CaMg₂Cd₂ in I4/mmm
functional: DFT (r2SCAN)
remark: without LO-TO splitting
highest zone-center phonon: 247 cm⁻¹

Li2EuGeS4 in I-42m
functional: DFT (r2SCAN)
remark: without LO-TO splitting
highest zone-center phonon: 396 cm⁻¹

GaAs in P4₂/mnm, +2.4% equibiaxial strain in (001)
functional: DFT (r2SCAN)
remark: without LO-TO splitting
highest zone-center phonon: 272 cm⁻¹
experiment: unstrained GaAs (F-43m): highest zone-centre phonon = 269.1 cm⁻¹ (polycrystal, 295 K, micro-Raman)

BaCaPt in P4/nmm
functional: DFT-PBEsol
remark: without LO-TO splitting
highest zone-center phonon: 234 cm⁻¹

MgSiCl₆ in R3̄
functional: PET-MAD-S 1.6 (machine-learned potential)
remark: without LO-TO splitting
highest zone-center phonon: 387 cm⁻¹

YZnSn₂ in P4/nmm
functional: hybrid DFT (HSE06)
remark: without LO-TO splitting
highest zone-center phonon: 182 cm⁻¹

Co₅Cu₇ in Cmmm
functional: EAM (force field)
remark: without LO-TO splitting
highest zone-center phonon: 297 cm⁻¹

B2 PdIn, uniaxially strained by +0.75% along [111]
functional: MACE-MPA-0 (machine-learned potential)
remark: without LO-TO splitting
highest zone-center phonon: 133 cm⁻¹